{"formula": "Na₆Au₂Ga", "sg": "R-3m", "xc": "DFT-r2SCAN", "calculated energy band gap [eV]": 0.00}
{"formula": "HfIr₃B₄", "sg": "P6₃/m", "xc": "DFT-r2SCAN", "ħω_p [eV]": 3.07, "root-mean-square Fermi velocity [×10⁵ m/s]": 3.68, "figure of merit ρ0λ [×10⁻¹⁶ Ω m²]": 20.0, "lowest Drude plasma frequency [eV]": 2.43, "ωp,max [eV]": 4.05, "figure of merit ρλ along the optimal transport axis [×10⁻¹⁶ Ω m²]": 12.0}
{"formula": "NaBaZrNbO₆", "sg": "F-43m", "xc": "DFT-PBEsol", "ΔHf [eV atom⁻¹]": -3.01}
{"formula": "W", "xc": "DFT (LDA)", "D(E) averaged from about 0.2 eV below to about 0.2 eV above EF [states/eV per atom]": 0.468, "Fermi-surface average of vF [10⁵ m/s]": 8.460, "Drude ħω_p (rms average over x, y and z) [eV]": 8.158, "ρ0λ averaged over transport directions [10⁻¹⁶ Ω m²]": 7.466, "measured": "plasma energy 6.41 eV (Drude fit by eye to infrared optical constants); W (Im-3m): product of resistivity and mean free path 10.1 10⁻¹⁶ Ω m² (film, by Fuchs' model, Fuchs-Sondheimer fit of resistivity against thickness)"}
{"formula": "TiCoSb(110) on a KCl(100) substrate", "xc": "r²SCAN+rVV10", "work of separation W_sep [J/m²]": 0.44, "minimum distance across the interface d_min [Å]": 2.31, "interfacial dipole [eV]": 2.53}
{"formula": "Zr2CrAl3", "sg": "P63/mmc", "xc": "DFT-r2SCAN", "D(EF) [per eV per atom]": 0.52}
{"formula": "MgO", "sg": "Fm-3m", "case": "F on O's site next to N on O's site", "xc": "PBE0", "binding energy of the complex (energy released on pairing) for F_O• + N_O• ⇌ (F_O-N_O)•• [eV]": -0.38, "binding energy of the complex (energy released on pairing) for F_O• + N_O× ⇌ (F_O-N_O)• [eV]": 0.08, "binding energy of the complex (energy released on pairing) for F_O• + N_O′ ⇌ (F_O-N_O)× [eV]": 0.54}
{"formula": "Y₄Zn₃Al", "sg": "Pmmm", "case": "Hf_Y (next to 2 Al and 6 Zn), 1 in 16", "xc": "DFT-PBEsol", "D(E) averaged from about 0.4 eV below to about 0.4 eV above EF [states/eV per atom]": 0.777}
{"formula": "ordered In₀.₇₅Al₀.₂₅P₀.₇₅Sb₀.₂₅", "sg": "R3m", "case": "+2.25% shear strain between [0001] and [11-20]", "xc": "DFT-r2SCAN", "average nearest-neighbor distance ⟨dNN⟩ [Å]": 2.552, "shortest Sb nearest-neighbour distance [Å]": 2.650, "longest Sb–neighbour distance in the first coordination sphere [Å]": 2.723}
{"formula": "RbK₃Sb₂O₅", "sg": "Cm", "xc": "DFT-r2SCAN", "mean net atomic charge of Rb from Bader analysis [e]": 0.83, "mean net atomic charge of K from Bader analysis [e]": 0.84, "mean net atomic charge of Sb from Bader analysis [e]": 1.68, "mean net atomic charge of O from Bader analysis [e]": -1.34}
{"formula": "SrPdPt₂O₆", "sg": "Cmmm", "xc": "DFT-r2SCAN", "square root of the per-axis mean-square displacement (MSD) of Sr at 0 K [Å]": 0.039, "square root of the per-axis mean-square displacement (MSD) of Pd at 0 K [Å]": 0.031, "square root of the per-axis mean-square displacement (MSD) of Pt at 0 K [Å]": 0.025, "square root of the per-axis mean-square displacement (MSD) of O at 0 K [Å]": 0.050}
{"formula": "ScNiZn", "sg": "Cmcm", "xc": "DFT-r2SCAN", "bulk modulus [GPa]": 115}
{"formula": "antiperovskite Co₃MgC", "sg": "Pm-3m", "xc": "DFT-r2SCAN", "remark": "doubtful: the cell isn't fully relaxed", "minimum optical phonon frequency ω_min at the Γ point (imaginary modes negative) [cm⁻¹]": 152.6}
{"formula": "SrGaOsO6", "sg": "P312", "xc": "DFT-r2SCAN", "volume per atom [Å³/atom]": 13.6}
{"formula": "TiTa₃C", "sg": "P4/nmm", "xc": "DFT-r2SCAN", "mass per unit volume [g cm⁻³]": 13.14, "E_hull (compound itself excluded from the hull) [meV atom⁻¹]": 105, "cohesive energy per atom [eV atom⁻¹]": 7.57, "D(EF) [per eV per atom]": 0.84}
{"formula": "ScAu3", "sg": "Pmmn", "xc": "DFT-r2SCAN", "ħω_p [eV]": 4.74, "root-mean-square Fermi velocity [×10⁵ m/s]": 6.46, "figure of merit ρ0λ [×10⁻¹⁶ Ω m²]": 15.2, "lowest Drude plasma frequency [eV]": 3.94, "ωp,max [eV]": 5.24, "figure of merit ρλ along the optimal transport axis [×10⁻¹⁶ Ω m²]": 12.7}
{"formula": "K6Na2MnW6O24·12H2O", "sg": "R-3m", "xc": "r²SCAN+U", "EFG Vzz (K) [×10²¹ V/m²]": 1.26, "(Vxx − Vyy)/Vzz at the K site": 0.92, "K NQCC (absolute value) [MHz]": 1.84, "position of the highest-frequency peak in the potassium NQR spectrum [MHz]": 1.04, "EFG Vzz (Na) [×10²¹ V/m²]": 0.21, "(Vxx − Vyy)/Vzz at the Na site": 0.00}
{"formula": "V₂Si", "sg": "Pnma", "xc": "DFT-r2SCAN", "EFG Vzz (Si) [×10²¹ V/m²]": 2.41, "(Vxx − Vyy)/Vzz at the Si site": 0.06}
{"formula": "YMgAl₄", "sg": "Immm", "xc": "DFT-r2SCAN", "interband part of Im ε(ω) at a photon energy of 0.5 eV": 31, "interband part of Im ε(ω) at a photon energy of 0.75 eV": 42, "interband part of Im ε(ω) at a photon energy of 1 eV": 40, "interband part of Im ε(ω) at a photon energy of 1.25 eV": 41, "interband part of Im ε(ω) at a photon energy of 1.5 eV": 34, "interband part of Im ε(ω) at a photon energy of 2 eV": 36}
{"formula": "Ag₂PdCr₂O₆", "sg": "C2/m", "xc": "r²SCAN+U", "ΔHf [eV atom⁻¹]": -1.32}
{"formula": "Zr₄GaN₂", "sg": "Cmcm", "case": "compare: mixture", "xc": "LDA against the same mixture relaxed again", "formation energy with respect to competing phases (LDA) [meV atom⁻¹]": 21}
{"formula": "HfZrN2O", "sg": "I4mm", "case": "at 3 GPa", "xc": "DFT-PBEsol", "remark": "doubtful", "phonon thermal conductivity perpendicular to the c-axis at room temperature [W m-1 K-1]": 21.81, "c-axis lattice thermal conductivity at room temperature [W m-1 K-1]": 9.125}
{"formula": "ZnTcF₆", "sg": "P-31c", "xc": "DFT-HSE06", "calculated minimum direct band gap [eV]": 4.43}
{"formula": "ordered Mg₀.₁₂₅Zn₀.₈₇₅O", "sg": "P3m1", "xc": "DFT-r2SCAN", "square root of the per-axis mean-square displacement (MSD) of Mg at 0 K [Å]": 0.050, "square root of the per-axis mean-square displacement (MSD) of Zn at 0 K [Å]": 0.043, "square root of the per-axis mean-square displacement (MSD) of O at 0 K [Å]": 0.054}
{"formula": "Pt₂ThSe₄", "sg": "I4₁/a", "xc": "r²SCAN+rVV10 with the gap of HSE06, with independent particles", "k (film, λ = 248 nm)": 1.70, "film refractive index at 248 nm": 2.87}
{"formula": "Fe₂O₂(TeO₃)", "sg": "P2₁/c", "xc": "r²SCAN+U", "magnetic moment [μ_B/atom]": 0.00}
{"formula": "RhSbSe", "sg": "P213", "case": "self-trapped hole", "xc": "DFT-r2SCAN", "remark": "no self-trapped carrier was found", "self-trapping energy [eV]": 0.00}
{"formula": "GaHfCl₅", "sg": "C2/c", "xc": "DFT-HSE06", "calculated energy band gap [eV]": 3.57}
{"formula": "CsRbLi2SSe", "sg": "Amm2", "xc": "LAK", "remark": "doubtful: it includes the strain energy of another functional's geometry", "ΔHf [eV atom⁻¹]": -1.21}
{"formula": "ordered Nb₀.₅Ta₀.₅Al", "sg": "Cmmm", "xc": "WC", "calculated energy band gap [eV]": 0.00}
{"formula": "CaMg₃Al₈", "sg": "P3m1", "case": "Sn_Al (site 4 of 4), 1 in 24", "xc": "BEEF-vdW", "remark": "doubtful: it includes the strain energy of another functional's geometry", "substitution energy [eV]": 0.43}
{"formula": "Sm₃CuSiS₇", "sg": "P6₃", "xc": "DFT-r2SCAN", "vibrational free energy F_vib at T = 50 K [meV atom⁻¹]": 40, "vibrational free energy F_vib at T = 100 K [meV atom⁻¹]": 37, "vibrational free energy F_vib at T = 200 K [meV atom⁻¹]": 22, "vibrational free energy F_vib at T = 298 K [meV atom⁻¹]": -4, "vibrational free energy F_vib at T = 600 K [meV atom⁻¹]": -124, "vibrational free energy F_vib at T = 1000 K [meV atom⁻¹]": -341}